Within G0W0@r2SCAN, tetragonal Sr2CaMgSn2 [P-4m2] (start: r²SCAN) is found to have a least direct gap by G0W0 from r2SCAN of 0.93 eV and an excess of the least direct gap over the band gap by G0W0 from r2SCAN of 0.20 eV.
Within PBEsol, trigonal BaAlGeH [P3m1] is found to have a lattice constant a of 4.328 Å, a lattice constant c of 5.102 Å, a density of 4.773 g/cm³ and a mean distance to the nearest neighbour of 2.148 Å. As measured, BaAlGeH (P3m1) has a = 4.345 Å (powder diffraction).
Within PBE+D3(BJ), tetragonal MgHgS2 [P-4m2] (-3% uniaxial strain along [001]) is found to have a hole mass (harmonic mean over directions) of 0.346 m_e, an energy relative to the unstrained cell of 1.694 meV/atom and a uniaxial stress, positive in tension of -0.553 GPa.
Within r2SCAN, rhombohedral UBe16C9 [R-3m] is found to have a volume of 7.3 Å³/atom.
rhombohedral CoAlO3 [R-3] was studied in r2SCAN, where its magnetic moment equals 0.00 μB/atom.
Within rev-vdW-DF2, a sheet of 1T-HfS2 [P-3m1] (1 layer) is found to have a cleavage energy of 0.31 J/m2.
Within PBEsol with the coupling to phonons, tetragonal PdPt4Cd4 [I4/mmm] is found to have a Sommerfeld coefficient γ of 8.99 mJ/(mol K²).
Within r2SCAN, La3Cr2N6 [I4/mmm] is found to have a formation energy of -1.19 eV/atom.
Within r2SCAN, tetragonal ThBiSb [I4/mmm] is found to have a magnetic moment of 0.00 μB/atom.
hexagonal Ru3Ir4B5 [P-6m2] was studied in r2SCAN, where its density equals 14.17 g/cm³, its cohesive energy equals 6.77 eV/atom and its states at Fermi level equals 0.53 per eV per atom.
Within HSE06+D3, trigonal yttrium oxyselenide (Y2O2Se) [P-3m1] is found to have a formation energy of -3.42 eV/atom.
Within r2SCAN, tetragonal magnesium boron nitride (Mg3BN3) [P4/mmm] is found to have a density of 2.80 g/cm³, an energy above competing phases of 65 meV/atom and a cohesive energy of 4.66 eV/atom. As measured, Mg3BN3 (hexagonal, Mg3BN3(I), low-pressure phase, P63/mmc) has a density of 2.4 g/cm³ (calculated from lattice parameters).
hcp yttrium (+0.5% biaxial strain in the (0001) plane) was studied in PET-OMat-S (machine-learned potential), where its energy relative to the unstrained cell equals 0.318 meV/atom and its mean in-plane stress, positive in tension equals 0.311 GPa.
tetragonal LuTiSi [P4/nmm] was studied in r2SCAN, where its formation energy equals -0.73 eV/atom.
Within r2SCAN+rVV10, tetragonal Sc(SO4)Cl [P4/nmm] is found to have a volume of 15.1 Å³/atom.
Within r2SCAN, tetragonal Li2PtSi [P42/mmc] is found to have a least plasma energy over polarisations of 4.47 eV, a share of sunlight that a flat surface absorbs of 46 %, a plasmonic quality −ε1/ε2 at 633 nm of 0.09, a reflectance at 633 nm of 54 %, a transmittance of daylight through a film 10 nm thick of 30 % and a contrast of the reflectance between polarisations at 633 nm of 14 points.
Within PBEsol, WMoGe2Si2 [P4/mmm] (remark: without LO-TO splitting) is found to have a highest zone-center phonon of 421 cm-1.
orthorhombic K2GeAs2 [Ibam] was studied in r2SCAN+rVV10, where its field gradient Vzz at As equals -22.36 10²¹ V/m², its asymmetry η of the gradient at As equals 0.75, its quadrupole resonance frequency of ⁷⁵As equals 91.7 MHz and its quadrupole coupling of ⁷⁵As equals 168.14 MHz.
Within r2SCAN+U+rVV10, orthorhombic KNiPO4·H2O [Pmn21] is found to have a volume of 10.5 Å³/atom.
2H-CuInO2 [P63/mmc] (at 4 GPa) was studied in PBEsol, where its lowest optical phonon at the zone centre (negative if imaginary) equals 32.27 cm⁻¹, its mean lattice thermal conductivity at 300 K equals 26.95 W/(m K), its lattice thermal conductivity across the c axis at 300 K equals 24.55 W/(m K), its lattice thermal conductivity along the c axis at 300 K equals 31.74 W/(m K) and its mean lattice thermal conductivity at 300 K with a single isotope of each element equals 27.46 W/(m K).
Within rev-vdW-DF2, a two-dimensional crystal of monoclinic WMoO6 [Pm] (1 layer) is found to have a cleavage energy of 0.30 J/m2.
rhombohedral BAlN2 [R3m] was studied in PBEsol, where its volume equals 8.2 Å³/atom.
diamond (carbon) (+1.6% uniaxial strain along [001]) was studied in r2SCAN (remark: without LO-TO splitting), where its highest zone-center phonon equals 1312 cm-1. In the lab, unstrained C (diamond, Fd-3m) shows a highest zone-centre phonon of 1332.3 cm⁻¹ (Raman).
GaAlN2 [R3m] was studied in GLLB-SC, where its theoretical smallest direct gap equals 4.360 eV.